Simulation summary

## monoclinic Zr7HfO12S4 in P2_1
r2SCAN meta-GGA results
largest eigenvalue of κ_lat (r2SCAN, phonon BTE, T = 300 K): 7.96 W m⁻¹ K⁻¹

## Ba2OTe in P4/nmm, O on Te's site
r²SCAN+rVV10 with HSE06 band edges results
ZPL position for electron capture by a center of charge +1: 2.30 eV
lattice relaxation energy for electron capture by the +1 charge state: 0.63 eV
average phonon energy for electron capture in charge state +1: 26 meV
lower limit on the Huang–Rhys factor for electron capture by a center of charge +1: 23.7
classical barrier height Eb for radiationless electron capture at defect charge +1: 1.11 eV
emission maximum assuming radiative electron capture by a center of charge +1: 1.67 eV

## α-PbO2-type MnF2
r²SCAN+U results
minimum Mn–F interatomic distance: 2.08 Å

## AlN, Be(Al)-B(Al) complex
HSE06 hybrid DFT results
net spin magnetic moment ms at defect charge 0: 1 Bohr magnetons
net spin magnetic moment ms at defect charge -1: 0 Bohr magnetons

## tetragonal IrMgY2 in P4/mmm
r2SCAN meta-GGA results
abs. cross section per particle volume (small sphere in water, 400–700 nm): 21 μm²/μm³
abs. cross section per particle volume (small sphere in water, 700–1350 nm): 9.0 μm²/μm³

## tetragonal SnLaCa2N in P4/mmm
r2SCAN meta-GGA results
real part of the dielectric function at 633 nm: 9.9
imaginary part of the relative permittivity at 633 nm: 8.5

## La4RuPd3 in Pmm2
r2SCAN meta-GGA results
unscreened plasma energy of the conduction electrons: 3.63 eV
minimum unscreened plasma energy over polarizations: 3.15 eV
energy of the lowest-lying plasmon: 10.70 eV
αs (opaque sample): 45 %
visible light transmission (VLT) through a 10 nm film: 25 %
hyperbolic bandwidth: 0.00 eV

## trigonal PuMgRbBr6 in P-31c
r²SCAN+rVV10 results
energy above the hull (EAH): 50 meV atom⁻¹
cohesive energy (E_coh): 3.55 eV per atom
ρ_calc: 4.25 g cm⁻³
energy of formation including the spin-orbit interaction: -1.837 eV per atom

## monoclinic MgCa2S3 in Cc
HSE06 hybrid DFT results
calculated direct gap Eg,dir: 4.577 eV

## triclinic MnHg2KCl8 in P-1
r²SCAN+U+rVV10 results
EFG Vzz (K): -1.34 ×10²¹ V/m²
(Vxx − Vyy)/Vzz at the K site: 0.59
absolute value of eQV_zz/h at the potassium nucleus: 1.96 MHz
highest nuclear quadrupole resonance frequency of potassium: 1.04 MHz

## orthorhombic InZn5Zr6(001) surface in Immm, 6.5 Å film
HSE06 hybrid DFT results
vacuum work function: 3.84 eV

## monoclinic ZnMg4O5 in C2/m, O(i)
HSE06 hybrid DFT results
(0/2-) thermodynamic transition level above the valence band edge: 4.29 eV
(0/2-) thermodynamic transition level below the conduction band edge: 1.11 eV

## orthorhombic ZnBaRbF6 in Imma
r²SCAN + spin-orbit coupling results
Zn orbital magnetic moment (spin quantization axis along b): 0.010 Bohr magnetons
mL(Zn) with spins along the c direction: 0.011 Bohr magnetons

## monoclinic U2Tl3NaS6 in C2/m
r²SCAN+rVV10 results
magnetization M: 0.33 μB/atom

## LaAu2SbAs in P4/nmm
PET-OMat-S (machine-learned potential) results
remark: without LO-TO splitting
top zone-centre optical mode: 177 cm⁻¹

## orthorhombic NiRh2Cs2S4 in Cmme
PET-OMat-S (machine-learned potential) results
formation energy per atom: -0.71 eV per atom

## monoclinic Ga3Rh2Ba2 in C2/m
r2SCAN meta-GGA results
5d-projected local density of states at the Fermi level per eV per barium atom: 0.42
4d-projected local density of states at the Fermi level per eV per rhodium atom: 0.40
4s-projected local density of states at the Fermi level per eV per gallium atom: 0.036
4p-projected local density of states at the Fermi level per eV per gallium atom: 0.41

## monoclinic Ni8Ge2Sb in C2/m, Mössbauer signal from 121Sb nuclei
r2SCAN meta-GGA results
Sb isomer shift relative to InSb: 3.12 mm/s
quadrupolar coupling constant at the Sb nucleus: 4.26 mm/s
EFG Vzz (Sb): -9.71 ×10²¹ V/m²
(Vxx − Vyy)/Vzz at the Sb site: 0.05

## tetragonal Ru5TiZr4 in P4/mmm
r2SCAN meta-GGA results
EFG Vzz (Ti): -0.67 ×10²¹ V/m²
(Vxx − Vyy)/Vzz at the Ti site: 0.00
absolute value of eQV_zz/h at the titanium nucleus: 3.97 MHz
highest nuclear quadrupole resonance frequency of titanium: 0.851 MHz

## monoclinic IrFe in Cm
r2SCAN meta-GGA results
average Fe Bader charge: 0.64 e
average Ir Bader charge: -0.64 e

## monoclinic TaBiBa2O6, +3% biaxial strain in the (100) plane
r2SCAN meta-GGA results
calculated direct gap Eg,dir: 2.795 eV
measured: TaBiBa2O6 (R-3): band gap 3.2 eV (film, 40 nm, optical absorption)

## tetragonal Ir2MgSi in P4/mmm
r2SCAN meta-GGA results
imaginary part of the interband dielectric function at 3 eV: 13
imaginary part of the interband dielectric function at 5 eV: 7.4

## hexagonal InCuPr in P-62m
r²SCAN+rVV10 results
formation energy per atom: -0.46 eV per atom

## PbGeSeTe in R3m
r2SCAN meta-GGA results
formation energy per atom: -0.32 eV per atom